Reported measurements

In the laboratory, Tb (α, hcp, P63/mmc, 2 atoms per cell, 298 K) shows a conventional cell volume of 64.12 Å³.
According to lab measurements, Rb2ZrI6O18 (R-3, hexagonal axes, 81 atoms per cell, diffraction) has a conventional cell volume of 1330 Å³.